DFT results

Within r2SCAN with HSE06 band edges, I on Se's site in PtSnSe (Pca21) (in the growth that favours it most) (remark: further charges may be stable) is found to have a formation energy with Fermi level in mid gap of 1.40 eV.
Interstitial O in Sr3W2O9 (C2/c) was studied in HSE06 (remark: further charges may be stable), where its transition level above valence band (+4/+3) equals 0.79 eV, its transition level below conduction band (+4/+3) equals 3.50 eV, its transition level above valence band (+3/+2) equals 1.28 eV, its transition level below conduction band (+3/+2) equals 3.02 eV, its transition level above valence band (+2/0) equals 1.45 eV and its transition level below conduction band (+2/0) equals 2.85 eV.
Rb<sub>3</sub>Nd<sub>2</sub>TbO<sub>6</sub> (#12) was studied in r2SCAN, where its volume equals 18 Å³ per atom.
RbGaHf<sub>2</sub>O<sub>6</sub> (#123) (under biaxial strain of +1.5% in the (110) plane) was studied in MACE-MPA-0+D3(BJ) (machine-learned potential), where its energy relative to the unstrained cell equals 5.836 meV/atom and its mean in-plane stress, positive in tension equals 4.133 GPa.
Ti2NbSb (P4/mmm) was studied in r2SCAN (remark: the magnetic order is undecided), where its largest atomic moment equals 0.10 μB, its magnetisation equals 0.04 T, its size of the spin polarisation at Fermi level equals 21 % and its lead of parallel spins over the best other order equals 1 meV per magnetic atom.
Ti<sub>2</sub>AuSn (#123) was studied in r2SCAN (remark: metallic, and in good metals electrons carry most of the heat), where its bulk over shear modulus equals 1.98, its longitudinal sound speed equals 4.76 km/s, its transverse sound speed equals 2.62 km/s, its mean sound speed equals 2.92 km/s, its Debye temperature equals 331 K and its minimum lattice thermal conductivity equals 0.81 W/(m K).
La<sub>4</sub>C<sub>7</sub> (#14) was studied in r2SCAN, where its volume equals 18 Å³ per atom.
Within r2SCAN, Ba<sub>2</sub>Ag<sub>3</sub>Au<sub>4</sub>In (#115) is found to have a unscreened plasma energy of free electrons of 4.14 eV, a least unscreened plasma energy over polarisations of 2.74 eV, a lowest plasmon of 7.49 eV, a plasmonic quality −ε1/ε2 at 633 nm of 0.61, a sunlight absorbed by an opaque piece of 37 % and a daylight through a 10 nm film of 31 %.
Within r2SCAN, Ti<sub>4</sub>Nb<sub>3</sub> (#11) is found to have a mean Bader charge (Ti) of 0.51 e and a mean Bader charge (Nb) of -0.68 e.
Ca10Si3O12(SO4)3F2 (P-6) was studied in r2SCAN, where its electron density of states mass equals 0.54 m_e, its effective density of conduction states at 300 K equals 1e+19 per cm³, its distance to the next conduction band equals 0.72 eV, its hole mass equals 17 m_e, its hole density of states mass equals 12 m_e and its effective density of valence states at 300 K equals 1.1e+21 per cm³.
CaYPtGa (Amm2) was studied in r2SCAN, where its plasma frequency equals 3.32 eV, its rms Fermi velocity equals 3.95 ×10⁵ m/s, its resistivity times mean free path equals 18.9 ×10⁻¹⁶ Ω m², its lowest plasma frequency equals 2.95 eV, its highest plasma frequency equals 3.56 eV and its resistivity times mean free path along best axis equals 15.8 ×10⁻¹⁶ Ω m².
Within SG4, LaAg<sub>2</sub>O<sub>4</sub> (#88) is found to have a volume of 13 Å³ per atom.
Within r2SCAN+rVV10, AgInSiSe4 (I-4) (at 600 K) is found to have a median free path (heat carriers) of 21 nm, a median speed (heat carriers) of 1.5 km/s and a median lifetime (heat carriers) of 12 ps.
Within MACE-MPA-0 (machine-learned potential), TaNbRu2Co4 (Pmm2) is found to have a formation energy of -0.2 eV per atom.
When CuSbS2 (Pnma) is measured, the thermal conductivity is 1.5 W/(m K) (300 K). Within r2SCAN, chalcostibite CuSbS<sub>2</sub> (#62) is found to have a lowest optical phonon at the zone centre (negative if imaginary) of 35.21 cm⁻¹, a mean lattice thermal conductivity at 300 K of 3.156 W/(m K) and a mean lattice thermal conductivity at 300 K with a single isotope of each element of 3.165 W/(m K).
Within r2SCAN, TmRhB4 (Pbam) is found to have a states at the Fermi level of 0.22 per eV per atom.
Within PBEsol+SOC, CdCo<sub>3</sub>O<sub>4</sub> (#166) is found to have a largest spin moment on one atom of 2.384 μB and a largest orbital moment on one atom, in size of 0.188 μB.
Within r2SCAN + spin-orbit coupling, TaWCo<sub>6</sub> (#187) is found to have an orbital moments (spins along c, Ta) of -0.005 μB.
Within EAM (force field), Pt<sub>3</sub>Au<sub>2</sub> (#164) (under biaxial strain of +2% in the (11-20) plane) is found to have a volume of 17 Å³ per atom.
A (100)-oriented surface of CrAsTe (#29) (12.6 Å thick layer) was studied in LDA, where its surface ionization energy equals 5.0 eV.
Gd<sub>2</sub>Au<sub>2</sub>Sn (#127) was studied in r2SCAN, where its electrons per atom (filled shells, Gd 5d) equals 2.2, its band centre from the Fermi level (filled shells, Gd 5d) equals -2.85 eV, its electrons per atom (filled shells, Gd 4f) equals 7.1, its band centre from the Fermi level (filled shells, Gd 4f) equals -5.77 eV, its electrons per atom (filled shells, Au 5d) equals 9.5 and its band centre from the Fermi level (filled shells, Au 5d) equals -5.30 eV.
ordered Hg<sub>0.2</sub>Mg<sub>0.8</sub>S<sub>0.2</sub>Te<sub>0.8</sub> (#160) was studied in PBEsol, where its bulk modulus equals 40 GPa.
Within TASK, TlAgMnSnI<sub>6</sub> (#146) is found to have a largest spin moment on one atom of 4.535 μB.
A (10-11)-oriented surface of MgIn<sub>2</sub>N<sub>2</sub> (#166) (In termination above N) was studied in r2SCAN, where its surface energy equals 1.5 J/m².